Values from experiment

composition, source, unit-cell volume
"Ho2Mn2O7 (Fd-3m, 88 atoms per cell)", lab-measured, "972.1 Å³, or 11.05 Å³ per atom"